{"formula": "Ni3In2Sn", "sg": "#191", "xc": "r2SCAN", "plasma frequency along the a axis [eV]": 3.7, "c-axis plasma frequency [eV]": 7.1}
{"formula": "C5H5CuN6O", "sg": "#14", "xc": "r²SCAN+rVV10", "K/G": 3.60, "longitudinal sound velocity v_L [km s⁻¹]": 4.08, "v_t [km s⁻¹]": 1.84, "mean sound velocity v_m [km s⁻¹]": 2.07, "θ_D [K]": 287, "minimum lattice contribution to the thermal conductivity [W/(m·K)]": 0.93}
{"formula": "Rb4AgI5", "sg": "#79", "xc": "r²SCAN+rVV10", "Rb-site V_zz [×10²¹ V/m²]": -1.76, "EFG asymmetry (Rb)": 0.83, "absolute value of the nuclear quadrupole coupling constant of rubidium [MHz]": 5.69, "maximum rubidium nuclear quadrupole resonance (NQR) frequency [MHz]": 3.16, "Ag-site V_zz [×10²¹ V/m²]": -0.22, "EFG asymmetry (Ag)": 0.00}
{"formula": "full-Heusler LuCo2Sn", "xc": "r2SCAN", "formation energy from the elements [eV/atom]": -0.28}
{"formula": "CsAgNiF5", "sg": "#74", "xc": "r²SCAN+U", "energy above the hull (EAH) [meV per atom]": 34, "theoretical density [g cm⁻³]": 4.89}
{"formula": "Pt3AgB", "sg": "C2/m", "xc": "r2SCAN", "Ag-site V_zz [×10²¹ V/m²]": 7.72, "EFG asymmetry (Ag)": 0.03, "B-site V_zz [×10²¹ V/m²]": -0.41, "EFG asymmetry (B)": 0.43, "absolute value of the nuclear quadrupole coupling constant of boron [MHz]": 0.406, "maximum boron nuclear quadrupole resonance (NQR) frequency [MHz]": 0.209}
{"formula": "Heusler Ni2VGa", "xc": "RPBE", "formation energy from the elements [eV/atom]": -0.27}
{"formula": "Cu(NO3)2·6H2O", "sg": "P-1", "xc": "r²SCAN+U+rVV10", "net magnetic moment μ [μB per atom]": 0.00}
{"formula": "Fm-3m MgO(100) on I41/a HfGeO4(001)", "xc": "r²SCAN+rVV10", "work per unit area to separate the interface into two free surfaces [J m⁻²]": 0.936, "minimum interfacial distance [angstrom]": 1.92, "dipole-induced potential shift at the interface [eV]": -1.50}
{"formula": "a-HfO2–crystalline AlW interface, with 4.5 interfacial O atoms per nm²", "xc": "r²SCAN with HSE06 band edges", "remark": "a learned potential made the glass; doubtful", "Schottky barrier height for holes [eV]": 4.024}
{"formula": "Hf2ZrTaN", "sg": "#123", "xc": "r2SCAN", "width of the hyperbolic frequency range [eV]": 0.00, "average interband contribution to Im(ε) in the 800–2500 nm range": 28}
{"formula": "Co(CH4N2S)2(SCN)2", "sg": "#2", "xc": "r²SCAN+rVV10", "rms displacement of Co along the a axis at 298 K [angstrom]": 0.135, "rms displacement of Co along the b axis at 298 K [angstrom]": 0.149, "298 K rms displacement ⟨u_c²⟩^(1/2) of cobalt atoms [angstrom]": 0.111, "rms displacement of C along the a axis at 298 K [angstrom]": 0.137, "rms displacement of C along the b axis at 298 K [angstrom]": 0.141, "298 K rms displacement ⟨u_c²⟩^(1/2) of carbon atoms [angstrom]": 0.125}
{"formula": "Fr2PtP2", "sg": "Cmcm", "xc": "r²SCAN+rVV10", "average Bader charge of Fr [e]": 0.75, "average Bader charge of Pt [e]": -0.45, "average Bader charge of P [e]": -0.52}
{"formula": "Li2HgGa2Cl6", "sg": "#2", "xc": "r²SCAN+rVV10", "hole mass m_h at 20° off the b-axis [m_0]": 2.0, "effective hole mass 18° away from the [1−11] direction [m_0]": 2.4, "effective hole mass 11° away from the [11−1] direction [m_0]": 10}
{"formula": "Sn4PbGeS2Te4", "sg": "#8", "xc": "optB86b-vdW", "calculated E_g [eV]": 0.22}
{"formula": "Ag2MgSiS3Se", "sg": "#8", "xc": "PBEsol+SOC", "calculated direct gap E_g,dir [eV]": 1.230}
{"formula": "Pt5In", "sg": "#12", "xc": "r2SCAN", "ε″ (interband, 3 eV)": 10, "ε″ (interband, 5 eV)": 5.7}
{"formula": "KHSi2O5", "sg": "#62", "xc": "r2SCAN", "average Bader charge of K [e]": 0.89, "average Bader charge of H [e]": 0.65, "average Bader charge of Si [e]": 3.34, "average Bader charge of O [e]": -1.64}
{"formula": "La2PdN", "sg": "#63", "xc": "r2SCAN", "shortest La–N distance [angstrom]": 2.43, "minimum Pd–Pd interatomic distance [angstrom]": 2.77}
{"formula": "CsRb3AuICl2", "sg": "#6", "xc": "PBEsol", "average volume per atom [A^3/atom]": 41.2}
{"formula": "Nd2Be2SiO7", "sg": "#113", "xc": "r2SCAN", "average volume per atom [A^3/atom]": 11.3, "experiment": "volume = 11.31 Å³/atom (diffraction)"}
{"formula": "Ba2CaPd3O6", "sg": "#69", "case": "La on the Ca site", "xc": "DD-RSH-CAM", "E(+1/0) - E_VBM [eV]": 2.47, "donor ionization energy (+1/0) [eV]": 1.62}
{"formula": "Ba2BiO4", "sg": "#1", "case": "vacancy on the O sublattice, site at 0.66 0.68 0.86, multiplicity 1, Wyckoff letter a", "xc": "r²SCAN with HSE06 band edges", "remark": "further charges may be stable", "E(0/-2) - E_VBM [eV]": 0.60, "E_CBM - E(0/-2) [eV]": 0.06}
{"formula": "InWO4", "sg": "#65", "case": "calculated at 300 K", "xc": "r²SCAN+U", "median v_g (heat carriers, highest-κ direction) [km s⁻¹]": 3.0, "median lifetime of the phonons responsible for heat conduction along the easiest heat-flow direction [ps]": 13}
{"formula": "Ho6Cu16Al7", "sg": "#225", "xc": "r2SCAN", "ε″ (interband, 0.5 eV)": 118, "ε″ (interband, 0.75 eV)": 77, "ε″ (interband, 1 eV)": 54, "ε″ (interband, 1.25 eV)": 38, "ε″ (interband, 1.5 eV)": 25, "ε″ (interband, 2 eV)": 14}
{"formula": "HfCrAl6", "sg": "#123", "xc": "LDA", "DOS within ~0.4 eV of E_F [states/eV per atom]": 0.471, "spin polarization near the Fermi level [%]": 10.07, "largest on-site spin moment [μ_B]": 1.738}
{"formula": "ScHf2B6", "sg": "#191", "xc": "r2SCAN", "minimum B–B interatomic distance [angstrom]": 1.81, "shortest Sc–B distance [angstrom]": 2.51, "shortest Hf–B distance [angstrom]": 2.52}
{"formula": "CaTiN2", "sg": "#129", "xc": "HSE06", "high-frequency dielectric constant": 6.59, "optical refractive index": 2.57, "birefringence magnitude": 0.058, "sub-bandgap reflectance": 0.193, "electronic polarisability [Å³ per formula unit]": 8.35}
{"formula": "Y2RuZn6", "sg": "P-3m1", "xc": "r2SCAN", "ε″ (interband, 0.5 eV)": 56, "ε″ (interband, 0.75 eV)": 43, "ε″ (interband, 1 eV)": 39, "ε″ (interband, 1.25 eV)": 29, "ε″ (interband, 1.5 eV)": 25, "ε″ (interband, 2 eV)": 26}
{"formula": "KTlO2", "sg": "R-3m", "case": "K on Tl's site", "xc": "HSE06", "remark": "further charges may be stable", "E(-1/-2) - E_VBM [eV]": 1.04, "E_CBM - E(-1/-2) [eV]": 1.04}
{"formula": "AsSeBr", "sg": "P63mc", "xc": "HSE06+D3", "theoretical density [g cm⁻³]": 4.990, "mean nearest-neighbour distance [angstrom]": 2.659, "lattice constant a [angstrom]": 3.746, "lattice parameter c [angstrom]": 12.80, "avg. NN distance at the As site (6 neighbors) [angstrom]": 2.697}
{"formula": "CuMg5Ni2O8", "sg": "P4/mmm", "xc": "HSE06", "size of the largest magnetic moment inside any nickel atomic sphere [μ_B]": 1.68, "size of the largest magnetic moment inside any copper atomic sphere [μ_B]": 0.74}